{"formula": "rhombohedral Sn₃Zn₃Ba", "sg": "No. 166", "xc": "r2SCAN", "mean Bader charge (Ba) [e]": 1.23, "mean Bader charge (Zn) [e]": -0.05, "mean Bader charge (Sn) [e]": -0.36}
{"formula": "C11H9CdN7O4", "sg": "P-1", "xc": "r²SCAN+rVV10", "electrons per atom (filled shells, Cd 4d)": 10, "band centre from the valence band top (filled shells, Cd 4d) [eV]": -6.47, "electrons per atom (filled shells, C 2p)": 2.7, "band centre from the valence band top (filled shells, C 2p) [eV]": -5.13, "electrons per atom (filled shells, O 2p)": 4.5, "band centre from the valence band top (filled shells, O 2p) [eV]": -3.78}
{"formula": "Ag4ICl3", "sg": "Pm-3m", "xc": "HSE06", "computed band gap [eV]": 1.9}
{"formula": "RhCu2Al3", "sg": "P4/mmm", "xc": "PET-OMat-S (machine-learned potential)", "remark": "without LO-TO splitting", "top optical phonon [cm⁻¹]": 341}
{"formula": "trigonal PtKIO₆", "sg": "No. 149", "case": "temperature: 600 K", "xc": "r2SCAN", "median speed (heat carriers along the worst direction) [km/s]": 1.3, "median lifetime (heat carriers along the worst direction) [ps]": 6.6}
{"formula": "trigonal Al₂ZrSr₂BaO₉", "sg": "No. 164", "xc": "PET-OMat-S (machine-learned potential)", "lowest optical phonon at the zone centre (negative if imaginary) [cm⁻¹]": 98.08}
{"formula": "Zr2Zn", "sg": "I4/mmm", "xc": "r2SCAN", "density [g/cm³]": 6.72, "energy above competing phases [meV/atom]": 19, "cohesive energy [eV/atom]": 4.47, "states at Fermi level [per eV per atom]": 0.95}
{"formula": "triclinic AsTe", "sg": "No. 2", "xc": "r²SCAN+rVV10", "mean phonon frequency (As) [cm-1]": 152, "mean phonon frequency (Te) [cm-1]": 90}
{"formula": "trigonal Ca₉O₂F₁₄", "sg": "No. 147", "xc": "r2SCAN", "field gradient Vzz (O) [×10²¹ V/m²]": 0.49, "field gradient's asymmetry (O)": 0.00, "quadrupole coupling size (O) [MHz]": 0.306, "highest NQR line (O) [MHz]": 0.092}
{"formula": "tetragonal barium yttrium tantalate", "sg": "No. 87", "case": "Y-site Zr (Zr_Y), optimal growth conditions for forming the defect", "xc": "r²SCAN with HSE06 band edges", "remark": "further charges may be stable", "formation energy with Fermi level in mid gap [eV]": -1.77}
{"formula": "orthorhombic Zn₅Au₃La₂", "sg": "No. 72", "xc": "r2SCAN", "reflectance (450 nm) [%]": 54, "reflectance (550 nm) [%]": 60, "reflectance (633 nm) [%]": 66, "reflectance (650 nm) [%]": 68}
{"formula": "rhombohedral Cu₃MgCa₂", "sg": "No. 166", "xc": "r2SCAN", "interband ε2 (0.5 eV)": 125, "interband ε2 (0.75 eV)": 78, "interband ε2 (1 eV)": 26, "interband ε2 (1.25 eV)": 18, "interband ε2 (1.5 eV)": 9.7, "interband ε2 (2 eV)": 4.9}
{"formula": "Co3Ni12Pt", "sg": "P4/mmm", "xc": "r²SCAN with spin–orbit coupling", "spin magnetisation [T]": 1.00}
{"formula": "monoclinic ordered CuGaTe₁.₅Se₀.₅", "sg": "No. 5", "case": "holes in the valence band", "xc": "HSE06 with spin–orbit coupling", "highest power factor over relaxation time (with a coefficient of at least 100 microvolt per K, 600 K) [×10¹⁰ W/(m K² s)]": 17, "highest power factor over relaxation time (with a coefficient of at least 100 microvolt per K, 900 K) [×10¹⁰ W/(m K² s)]": 38}
{"formula": "orthorhombic PdZn₂O₄", "sg": "No. 74", "case": "temperature: 600 K", "xc": "r2SCAN", "frequency below which heat is carried in 100 nm grains (50%) [cm-1]": 77, "frequency below which heat is carried in 100 nm grains (90%) [cm-1]": 257}
{"formula": "ScCo4Ge6", "sg": "I-42m", "xc": "r2SCAN", "volume [Å³ per atom]": 15}
{"formula": "orthorhombic Al₅Pd₂Sr", "sg": "No. 71", "xc": "r2SCAN", "nearest neighbours (Pd–Al) [Å]": 2.39, "nearest neighbours (Sr–Pd) [Å]": 3.33}
{"formula": "Pd5ZnSi", "sg": "P4/mmm", "xc": "r2SCAN", "elastic constant (C11) [GPa]": 228, "elastic constant (C12) [GPa]": 143, "elastic constant (C13) [GPa]": 145, "elastic constant (C33) [GPa]": 216, "elastic constant (C44) [GPa]": 59.3, "elastic constant (C66) [GPa]": 81.7}
{"formula": "D03-ordered triiron aluminide", "xc": "PBEsol", "electron phonon coupling lambda (carriers by spin, minority)": 0.39, "transport electron phonon coupling (carriers by spin, minority)": 0.40}
{"formula": "monoclinic ordered Ba₀.₂₅Sr₀.₅Ca₀.₂₅S", "sg": "No. 10", "xc": "PBEsol", "remark": "doubtful", "mean electron mass [electron masses]": 0.41}
{"formula": "tetragonal GaAgSiO₄", "sg": "No. 82", "case": "conduction electrons", "xc": "HSE06 with spin–orbit coupling", "Seebeck coefficient at 300 K (doping 1e+18 per cm³) [μV/K]": -379, "Seebeck coefficient at 300 K (doping 1e+19 per cm³) [μV/K]": -190, "Seebeck coefficient at 300 K (doping 1e+20 per cm³) [μV/K]": -57}
{"formula": "monoclinic TaTiNdO₆", "sg": "No. 7", "xc": "r²SCANh", "static permittivity": 18, "measured": "TaTiNdO6 (alloy, Pnma): static permittivity 43.1 (95% dense, microwave post resonator)"}
{"formula": "cubic GaCuSc₂", "sg": "No. 225", "xc": "r2SCAN", "states at the Fermi level [per eV per atom]": 0.53}
{"formula": "orthorhombic Y₂SeO₅", "sg": "No. 39", "xc": "SevenNet-l3i5+D3(BJ) (machine-learned potential)", "volume [Å³ per atom]": 15}
{"formula": "monoclinic Au₂La₆PN", "sg": "No. 14", "xc": "r²SCAN+rVV10", "field gradient Vzz (P) [×10²¹ V/m²]": -0.46, "field gradient's asymmetry (P)": 0.87, "field gradient Vzz (N) [×10²¹ V/m²]": 1.13, "field gradient's asymmetry (N)": 0.49, "quadrupole coupling size (N) [MHz]": 0.560, "highest NQR line (N) [MHz]": 0.488}
{"formula": "Rb2PdPoO6", "sg": "P-3m1", "xc": "r2SCAN", "computed least direct gap with spin-orbit coupling [eV]": 2.11}
{"formula": "monoclinic Te₃SeO₁₂", "sg": "No. 3", "xc": "PBEsol", "remark": "doubtful", "mean electronic relative permittivity": 4.490, "long-wavelength refractive index (mean over directions)": 2.119}
{"formula": "TbCuSb2", "sg": "P4/nmm", "xc": "r2SCAN", "superconducting temperature at other mu star without 4f moments (0.10) [K]": 0.51, "superconducting temperature at other mu star without 4f moments (0.16) [K]": 0.00}
{"formula": "rhombohedral SrGe₂P₂", "sg": "No. 166", "xc": "r²SCAN+rVV10", "elastic constant (C11) [GPa]": 135, "elastic constant (C12) [GPa]": 28.9, "elastic constant (C13) [GPa]": 29.0, "elastic constant (C33) [GPa]": 85.1, "elastic constant (C44) [GPa]": 58.3, "elastic constant (C14) [GPa]": -23.8}
{"formula": "full-Heusler GaZrCo₂", "sg": "No. 225", "xc": "r2SCAN", "nearest neighbours (Co–Ga) [Å]": 2.63, "nearest neighbours (Co–Zr) [Å]": 2.63}
{"formula": "La3Ag6In5", "sg": "Immm", "xc": "r2SCAN", "plasma frequency [eV]": 3.33, "rms Fermi velocity [×10⁵ m/s]": 3.96, "resistivity times mean free path [×10⁻¹⁶ Ω m²]": 20.2, "lowest plasma frequency [eV]": 3.04, "highest plasma frequency [eV]": 3.68, "resistivity times mean free path along best axis [×10⁻¹⁶ Ω m²]": 16.8}
{"formula": "tetragonal SnCaK₂Se₄", "sg": "No. 121", "case": "119Sn Mössbauer spectroscopy", "xc": "r²SCAN+rVV10", "isomer shift against CaSnO3 or SnO2 (Sn) [mm/s]": 1.51, "quadrupole splitting (Sn) [mm/s]": 0.18, "field gradient Vzz (Sn) [×10²¹ V/m²]": -2.12, "field gradient's asymmetry (Sn)": 0.00}